Task: estimate the r2SCAN+rVV10 result for a kagome CoSn (10-10)/tetragonal AgGaSe2 (110) junction, lattice match 2 (remark: this method failed a lab check: work of separation).
Answer: W_sep 1.53 J/m²

Q: What does r2SCAN+rVV10 give for NaPdH2F8 [P-1, #2]?
A: The magnitude of C_Q(H) is 0.255 MHz and the highest zero-field quadrupole resonance frequency of the H nuclei is 0.192 MHz.

Q: What does HSE06 with spin–orbit coupling give for p-type transport in LaCoC2 [Cc, #9]?
A: The S (600 K, doping 1e+18 cm⁻³) is -40 μV K⁻¹, the S (600 K, doping 1e+19 cm⁻³) is 101 μV K⁻¹, the S (600 K, doping 1e+20 cm⁻³) is 280 μV K⁻¹ and the S (600 K, doping 1e+21 cm⁻³) is 105 μV K⁻¹.

Q: What does r2SCAN+rVV10 with HSE06 band edges give for Sb on Sn's site in AgCuZnSnSe4 [I-4] (in the growth that favours it most)?
A: The E_f(q = +1, E_F = E_VBM) is 0.30 eV, the E_f(q = 0, E_F = E_VBM) is 0.77 eV and the E_f(q = -1, E_F = E_VBM) is 1.61 eV.

Task: estimate the SevenNet-0 (machine-learned potential) result for CuSn2 [Fm-3m, #225] (remark: without LO-TO splitting).
Answer: highest optical phonon frequency at Γ 114 cm⁻¹

Q: What does r2SCAN give for Mg2TaPd3Sb3 [Cc]?
A: The convex hull distance ΔE_hull is 0.0 meV/atom, the crystal binding energy relative to isolated atoms is 4.04 eV/atom, the ρ_calc is 8.21 g/cm³ and the formation energy with SOC is -0.560 eV/atom.

Q: What does r2SCAN+rVV10 give for KNdGeS4 [P21]?
A: The average phonon frequency of the K atoms is 98 cm⁻¹, the average phonon frequency of the Nd atoms is 106 cm⁻¹, the average phonon frequency of the Ge atoms is 216 cm⁻¹ and the average phonon frequency of the S atoms is 233 cm⁻¹.

Q: What does r2SCAN give for SrCa4Pd [Immm, #71]?
A: The absorption cross section per unit volume of a small sphere in water from 400 to 700 nm is 69 μm²/μm³ and the absorption cross section per unit volume of a small sphere in water from 700 to 1350 nm is 5.4 μm²/μm³.

Task: estimate the r2SCAN result for N(O)-V(In) in IGZO [P2/m, #10] (long-range-ordered alloy) (remark: the host may rearrange around v_In(0)).
Answer: association energy (energy cost of separating the pair) for (N(O)–V(In))^{0} from N(O)^{0} + V(In)^{0} 3.08 eV

Task: estimate the r2SCAN result for Ti2TaMo [Immm].
Answer: R(450 nm) 49 %, R(550 nm) 52 %, R(633 nm) 58 % and R(650 nm) 59 %

Task: estimate the r2SCAN+rVV10 result for Cs2NaScP2 [Ibam, #72].
Answer: average QTAIM charge of Cs 0.69 e, average QTAIM charge of Na 0.80 e, average QTAIM charge of Sc 1.66 e and average QTAIM charge of P -1.92 e

Task: estimate the r2SCAN result for PtCu5Au2 [I4/mmm, #139].
Answer: DOS at E_F with SOC 0.28 per eV per atom

Task: estimate the r2SCAN+U result for Na3CoGa3O8 [R-3m, #166].
Answer: spontaneous magnetization 0.073 T

Q: What does r2SCAN give for ScRhTe [F-43m] (at 600 K)?
A: The wavenumber below which vibrational modes carry 50% of the heat current is 68 cm⁻¹ and the wavenumber below which vibrational modes carry 90% of the heat current is 117 cm⁻¹.

In experiments on LaBi (Fm-3m), the Debye temperature is 179 K (NaCl type, calorimetric, extrapolated to 0 K).
Task: estimate the r2SCAN+rVV10 result for rock salt lanthanum bismuthide (remark: metallic, and in good metals electrons carry most of the heat).
Answer: K/G 1.72, speed of longitudinal sound waves 3.45 km s⁻¹, transverse sound velocity 1.98 km s⁻¹, average sound velocity 2.20 km s⁻¹, θ_D 197 K and κ_min 0.38 W m-1 K-1

Q: What does r2SCAN give for La2MgZnSe5 [Cmc2_1, #36]?
A: The EFG tensor eigenvalue V_zz for Mg is -0.50 ×10²¹ V/m², the η_Q(Mg) is 0.64, the magnitude of C_Q(Mg) is 2.40 MHz, the highest zero-field quadrupole resonance frequency of the Mg nuclei is 0.673 MHz, the EFG tensor eigenvalue V_zz for Zn is 5.07 ×10²¹ V/m² and the η_Q(Zn) is 0.11.

Task: estimate the r2SCAN+rVV10 shifted to the HSE06 gap result for KAgYCl6 [C2].
Answer: computed absorption edge offset above E_g 0.11 eV, lowest photon energy with direct absorption coefficient α_dir ≥ 10 μm⁻¹ 2.53 eV, optical absorption coefficient for vertical transitions at a wavelength of 589 nm 0.83 per μm and η_max of an ideal 0.5 μm thick solar cell (direct transitions only) 16.3 %

Q: What does r2SCAN give for Zn4Be3Si3O13 [P-43n, #218]?
A: The formation enthalpy is -2.53 eV/atom.

In the lab, Ho4Ni10Ga21 (C2/m) shows a volume of 15.07 Å³/atom (diffraction).
Q: What does r2SCAN give for Ho4Ni10Ga21 [C2/m, #12]?
A: The volume per atom is 15.0 Å³ per atom.

Q: What does r2SCAN give for SrIr4Zn8 [I4/mmm, #139]?
A: The EFG tensor eigenvalue V_zz for Sr is 5.73 ×10²¹ V/m², the η_Q(Sr) is 0.00, the magnitude of C_Q(Sr) is 42.2 MHz and the highest zero-field quadrupole resonance frequency of the Sr nuclei is 7.04 MHz.

Task: estimate the PBEsol result for Zr5MoN [Fd-3m].
Answer: ρ_calc 7.47 g/cm³, signed distance to the hull of all other phases (positive above) 122 meV/atom and total density of states (TDOS) at E_F 1.06 per eV per atom

Q: What does r2SCAN give for Ac4PdO7 [C2/m, #12]?
A: The convex hull distance ΔE_hull is 0.0 meV/atom, the crystal binding energy relative to isolated atoms is 6.31 eV/atom, the ρ_calc is 9.16 g/cm³ and the formation energy with SOC is -3.136 eV/atom.

Task: estimate the r2SCAN+rVV10 result for SrIn4Se7 [Pmn2_1, #31].
Answer: number of 5s electrons per indium atom in filled states 1.0, occupied In 5s band centre relative to the VBM -5.74 eV, number of 5p electrons per indium atom in filled states 1.6, number of 4p electrons per selenium atom in filled states 4.6 and occupied Se 4p band centre relative to the VBM -1.88 eV

Task: estimate the r2SCAN result for LaOsGe3 [I4mm, #107].
Answer: Drude plasma frequency in the a direction 3.2 eV and c-axis plasma frequency 4.6 eV

Task: estimate the TPSS result for Pb3S2Te [P-3m1] (P-3m1 order with 17% unlike pairs) (remark: doubtful: it includes the strain energy of another functional's geometry).
Answer: energy measured from that of the P-3m1 ordering with an unlike-pair fraction of 33% 0.979 meV/atom

Task: estimate the PET-MAD-S 1.6 (machine-learned potential) result for Cu2Ge [Fm-3m, #225].
Answer: lowest zone-center optical phonon frequency (negative if imaginary) 133.5 cm⁻¹

Q: What does r2SCAN+rVV10 give for Au2P2Se6 [C2/m, #12]?
A: The EFG tensor eigenvalue V_zz for P is 1.97 ×10²¹ V/m² and the η_Q(P) is 0.10.

Task: estimate the r2SCAN result for CuCo4Ni3 [C2/m].
Answer: mean Cu-site bond distance (CN = 12) 2.489 Å

Q: What does r2SCAN+rVV10 give for Na4CdP2 [R-3m, #166]?
A: The formation enthalpy is -0.44 eV/atom.

Q: What does r2SCAN+U give for Na3SmMn3O3(AsO4)3 [P6_3/m, #176]?
A: The Mn site magnetic moment without 4f moments is 3.34 Bohr magnetons.

Q: What does r2SCAN give for RuP2O7 [P-1] (at 600 K)?
A: The frequency below which phonons contribute 50% of κ_L in 100 nm grains is 77 cm⁻¹ and the frequency below which phonons contribute 90% of κ_L in 100 nm grains is 254 cm⁻¹.

Task: estimate the HSE06 result for HfTiFe3Sb2 [R3m, #160] (in the HfTiFe3As2 lattice).
Answer: absorption edge at α = 10 μm⁻¹ 2.304 eV, reflectance at 589 nm 44.92 %, RI at 589 nm 5.056, extinction coefficient at 589 nm 0.193, RI at 193 nm 1.936 and extinction coefficient at 193 nm 2.416